First-principles data

Task: estimate the hybrid DFT (HSE06) result for Ca2TeSe (space group R-3m).
Answer: calculated E_g^dir 3.29 eV and calculated band gap including spin-orbit coupling 2.03 eV

Q: What does hybrid DFT (HSE06) give for BaSnO3 (barium metastannate) (space group R-3)?
A: The calculated E_g^dir is 4.81 eV, the calculated band gap including spin-orbit coupling is 4.41 eV and the calculated minimum direct band gap with spin-orbit coupling is 4.80 eV.
In the lab, BaSnO3 (cubic perovskite, Pm-3m) shows a smallest direct gap of 3.1 eV (single crystal, optical transmission) and a band gap of 2.99 eV (single crystal, 298 K, indirect, melt-grown, undoped, optical absorption).

Task: estimate the PBE0 result for siderite (iron(II) carbonate) (space group R-3c).
Answer: calculated E_g^dir 4.60 eV

Q: What does DFT (r2SCAN) give for SiP (silicon monophosphide) (space group I4/m)?
A: The calculated E_g^dir is 1.34 eV.
Measurements on SiP (Cmc21) find a band gap of 1.71 eV.

Q: What does hybrid DFT (HSE06) give for Tl2MnFeCl6 (space group C2/m)?
A: The calculated E_g^dir is 3.51 eV and the calculated band gap including spin-orbit coupling is 3.46 eV.

Task: estimate the hybrid DFT (HSE06) result for RbRuF5 (space group C2/c).
Answer: calculated E_g^dir 2.52 eV

Task: estimate the hybrid DFT (HSE06) result for orthorhombic perovskite NaCoF3.
Answer: calculated E_g^dir 5.11 eV

Q: What does hybrid DFT (HSE06) give for FeB2O4 (space group P-1)?
A: The calculated E_g^dir is 4.00 eV.

Task: estimate the hybrid DFT (HSE06) result for BiTaO4 (bismuth orthotantalate) (space group P-1).
Answer: calculated E_g^dir 4.12 eV
Experimentally, it has a band gap of 2.77 eV (powder, UV-visible diffuse reflectance).

Q: What does hybrid DFT (HSE06) give for Cs7In7Al2S16 (space group P1)?
A: The calculated E_g^dir is 3.12 eV.

Q: What does hybrid DFT (HSE06) give for C34H42Cl2N2 (space group P-1)?
A: The calculated E_g^dir is 4.70 eV and the calculated band gap including spin-orbit coupling is 4.70 eV.

Q: What does hybrid DFT (HSE06) give for CsNd2CuSe4 (space group Cmcm) (remark: 4f levels left out)?
A: The calculated E_g^dir is 1.74 eV and the calculated band gap including spin-orbit coupling is 1.62 eV.

Task: estimate the hybrid DFT (HSE06) result for Ca6Sn2NF (space group Fm-3m).
Answer: calculated E_g^dir 0.61 eV

Task: estimate the DFT (r2SCAN) result for RbNa2PtF8 (space group P2/m).
Answer: calculated E_g^dir 0.56 eV and calculated band gap including spin-orbit coupling 0.28 eV

Q: What does hybrid DFT (HSE06) give for Bi5Os2O12 (space group C2/m)?
A: The calculated E_g^dir is 1.02 eV.

Q: What does r2SCAN+rVV10 give for BiAlS3 (space group Pm)?
A: The calculated E_g^dir is 2.54 eV.

Task: estimate the hybrid DFT (HSE06) result for TlHfS2Cl (space group P21/m).
Answer: calculated E_g^dir 2.15 eV, calculated band gap including spin-orbit coupling 2.13 eV and calculated minimum direct band gap with spin-orbit coupling 2.14 eV

Q: What does hybrid DFT (HSE06) give for RbSrPSe4 (space group P21/m)?
A: The calculated E_g^dir is 2.52 eV and the calculated band gap including spin-orbit coupling is 2.51 eV.

Q: What does r2SCAN+rVV10 give for NaLaS2 (space group I41/amd)?
A: The calculated E_g^dir is 2.77 eV.

Q: What does hybrid DFT (HSE06) give for sillenite bismuth silicon oxide?
A: The calculated E_g^dir is 3.92 eV and the calculated band gap including spin-orbit coupling is 3.24 eV.
Experimentally, it has a band gap of 3.25 eV (298 K).

Q: What does r2SCAN+rVV10 give for CsInCl2F2 (space group P4/mmm)?
A: The calculated E_g^dir is 4.20 eV.

Task: estimate the hybrid DFT (HSE06) result for NaLiCe2Br8 (space group P2/m).
Answer: calculated E_g^dir 4.47 eV

Q: What does hybrid DFT (HSE06) give for Zn2OSe (space group I-42d)?
A: The calculated E_g^dir is 1.84 eV and the calculated band gap including spin-orbit coupling is 1.81 eV.

Task: estimate the hybrid DFT (HSE06) result for Ba4PuS6 (space group R-3c).
Answer: calculated E_g^dir 2.26 eV

Q: What does hybrid DFT (HSE06) give for YCuW2O8 (space group P2/c)?
A: The calculated E_g^dir is 2.62 eV, the calculated band gap including spin-orbit coupling is 2.42 eV, the crystal density is 7.21 g/cm3 and the signed distance to the hull of all other phases (positive above) is 48 meV per atom.

Task: estimate the hybrid DFT (HSE06) result for Rb3NaCe2Se6 (space group C2/m).
Answer: calculated E_g^dir 2.09 eV and calculated band gap including spin-orbit coupling 1.94 eV

Q: What does r2SCAN+rVV10 give for cadmium silicon diphosphide chalcopyrite?
A: The calculated E_g^dir is 1.53 eV.
Experiment gives it a smallest direct gap of 2.65 eV (chalcopyrite, 293 K, thermoreflectance).

Task: estimate the hybrid DFT (HSE06) result for Sr2CrSnO6 (space group C2/m).
Answer: calculated E_g^dir 2.06 eV and calculated band gap including spin-orbit coupling 2.06 eV

Q: What does DFT (r2SCAN) give for Li2PmSmSe4 (space group P2/m) (remark: 4f levels left out)?
A: The calculated E_g^dir is 1.77 eV.

Task: estimate the hybrid DFT (HSE06) result for Rb2CdSnBr6 (space group R-3).
Answer: calculated E_g^dir 2.93 eV, calculated band gap including spin-orbit coupling 2.25 eV and calculated minimum direct band gap with spin-orbit coupling 2.89 eV

Task: estimate the hybrid DFT (HSE06) result for rhombohedral BaTiO3 (space group R3m).
Answer: calculated E_g^dir 4.33 eV and calculated band gap including spin-orbit coupling 3.95 eV
In the lab, BaTiO3 (tetragonal perovskite) shows a band gap of 3.2 eV (approximate value). In the lab, BaTiO3 (tetragonal, P4mm) shows a smallest direct gap of 3.13 eV (single crystal, 298 K, from k^2 extrapolation, optical absorption edge).

Task: estimate the hybrid DFT (HSE06) result for Rb4KNaBi2 (space group P-6m2).
Answer: calculated E_g^dir 0.37 eV and calculated band gap including spin-orbit coupling 0.00 eV